Computed values

La6ScIn (space group P4/mmm) | r²SCAN | field gradient Vzz (In) 3.28 ×10²¹ V/m² | field gradient's asymmetry (In) 0.00 | quadrupole coupling size (In) 61.2 MHz | highest NQR line (In) 10.2 MHz
CaLaO₄ (space group Cm) | r²SCAN+rVV10 (remark: the magnetic order is undecided) | magnetic moment 0.17 μB/atom
CaCuP₂ (space group Cmcm) | r²SCAN | elastic constant (C44) 35.0 GPa | elastic constant (C55) 12.0 GPa | elastic constant (C66) 53.3 GPa
Al₃Ir₂Mn (space group P4/mmm), (110)-oriented surface, 8.3 Å film | mBEEF | density of states within about 0.2 eV of the Fermi level 0.465 states/eV per atom | spin polarisation near the Fermi level -16.49 % | largest spin moment on one atom 4.072 μB
AcCuOTe (space group P4/nmm), +2% biaxial strain in the (001) plane | r²SCAN | strain normal to the (001) plane -2.502 %
D024 Pd₃Ti | PBE0 | formation energy -0.76 eV/atom [experiment: formation enthalpy = -0.6737 eV/atom (powder, direct synthesis calorimetry)]
ErPm₃S₈Tl₄ (space group R3̄m) | HSE06 (remark: 4f levels left out) | calculated band gap 2.08 eV
YF₃ (yttrium fluoride) (space group P3̄c1) | r²SCAN | electronic permittivity 2.65 | ionic permittivity 11.1 | refractive index 1.63 | birefringence 0.011 | reflectance below the gap 0.057 | electronic polarisability 3.90 Å³ per formula unit [experiment: YF3 (Pnma): electronic permittivity = 2.397 (along b, 295 K, polarized infrared reflectance), refractive index = 1.46 (at 2500 nm)]
PtS₂ (platinum disulfide) (space group R3̄m), Cr dopant on a Pt site (Cr_Pt), in the growth that favours it most | r²SCAN+rVV10 with HSE06 band edges (remark: further charges may be stable) | formation energy with Fermi level in mid gap 0.57 eV
ordered ZnTe₀.₅Se₀.₅ (space group I4̄2d), Al dopant on a Zn site (Al_Zn) | r²SCAN+rVV10 with HSE06 band edges | transition level above valence band (+1/0) 2.27 eV | transition level below conduction band (+1/0) 0.02 eV
Cl₃InNaTl (space group P2₁/m) | r²SCAN+rVV10 | hole mass (at 2° from c) 0.17 m_e | hole mass (along b) 2.3 m_e | hole mass (at 2° from the normal to the bc plane) 2.7 m_e
Nb2V3Cr (space group R-3m) | r²SCAN | bulk modulus 208 GPa
At₂CaCl₂Cs₂ (space group I4/mmm) | r²SCAN+rVV10 | distance to the next valence band 0.00 eV
Ge₄Sc₂Ta₃ (space group P2₁/c) | r²SCAN | mean Bader charge (Sc) 1.50 e | mean Bader charge (Ta) 0.78 e | mean Bader charge (Ge) -1.34 e
LaFe2C2 (space group I4/mmm), +3% biaxial strain in the (001) plane | r²SCAN | lattice constant a 3.544 Å | lattice constant c 10.09 Å | density 7.200 g/cm³ | mean distance to the nearest neighbour 2.158 Å | shortest distance from C to its first shell of neighbours 1.933 Å | longest distance from C to its first shell of neighbours 1.933 Å
Al₃Cu₂Sc (space group P6/mmm) | WC | density of states within about 0.4 eV of the Fermi level 0.312 states/eV per atom
amorphous Hf2Si2O5N2, La on Hf's site | HSE06 (remark: this method failed its lab check in oxides; a learned potential made the glass) | standard deviation over sites of the transition level above valence band (0/-1) 0.21 eV
NiMoCl6 (space group R-3) | HSE06 | bulk modulus 33 GPa
Ag₆AlZn (space group P4/mmm) | r²SCAN | mean interband ε2 from 800 to 2500 nm 21
NiRhW (space group Imm2) | r²SCAN | elastic constant (C11) 486 GPa | elastic constant (C12) 251 GPa | elastic constant (C13) 133 GPa | elastic constant (C22) 372 GPa | elastic constant (C23) 254 GPa | elastic constant (C33) 501 GPa
FeIn₂Pd₈ (space group Immm) | r²SCAN | states at the Fermi level 0.57 per eV per atom
AsB₄N₂P (space group P3m1) | r²SCAN | density of states within about 0.2 eV of the Fermi level 0.045 states/eV per atom
Ag₃CaIn₂ (space group C2/m) | r²SCAN | interband ε2 (0.5 eV) 99 | interband ε2 (0.75 eV) 62 | interband ε2 (1 eV) 43 | interband ε2 (1.25 eV) 30 | interband ε2 (1.5 eV) 21 | interband ε2 (2 eV) 17
MgNiRhSn (space group F4̄3m) | r²SCAN | permittivity at 633 nm (ε1) -0.78 | permittivity at 633 nm (ε2) 12
CdMg₅O₆ (space group Amm2) | r²SCAN | volume 11.8 Å³/atom
GaSn₃ (space group Pm3̄m) | AM05 (remark: doubtful) | mean Fermi velocity 9.339 10⁵ m/s
Gd₃BiO₃(001)/MoSe₂(0001) junction, coincidence cell 2 | r²SCAN+rVV10 with HSE06 band edges (remark: 4f levels left out) | valence offset (film less substrate) 1.75 eV | conduction offset (film less substrate) 0.974 eV
GaLi₂Se₄Tl (space group Ama2) | PET-OMAD-S (machine-learned potential) | shear modulus (Hill average) 13.36 GPa | Young's modulus (Hill average) 35.21 GPa | highest zone-centre vibration of the computed cell 420.1 cm⁻¹ | energy relative to the I-4 order 26.17 meV/atom | Poisson's ratio (Hill average) 0.317 | longitudinal speed of sound in a polycrystal 3.143 km/s
GeHfMn (space group P4/nmm) | r²SCAN | log moment slope with log volume 2.20 | hydrostatic bulk modulus 83.9 GPa
InO (space group I4/mmm) | r²SCANh | calculated smallest direct gap 1.643 eV
RbBaP (space group F-43m) | AFQMC | cohesive energy 2.814 eV/atom
Co2AlB2 (space group I41/amd) | r²SCAN (remark: the magnetic order is undecided) | magnetic moment 0.00 μB/atom